Simulation summary

r2SCAN gives the niobium titanium carbide Nb₄TiC₅ (space group R-3m, No. 166) an E_f of -0.78 eV per atom.
r2SCAN+rVV10 predicts that magnesium iodide (space group R-3m, No. 166) has an E_f of -1.22 eV per atom. When MgI2 (P-3m1) is measured, the formation enthalpy is -364.1 kJ/mol (quoted from a thermochemical compilation).
r2SCAN gives ZnAlPS (space group R3m) (no spin) an E_f of -0.86 eV per atom.
RPA@r2SCAN predicts that CN₂Ta₃ (space group P-62m, No. 189) has an E_f of -0.96 eV per atom.